crystal; space group; case; measured; method; computed lowest direct bandgap [eV]
zinc-blende BP; F-43m; -2.4% uniaxial strain along [111]; BP (F-43m): smallest direct gap = 4.25 eV (film, photo- and electroreflectance); GW (G₀W₀@PBEsol); 4.018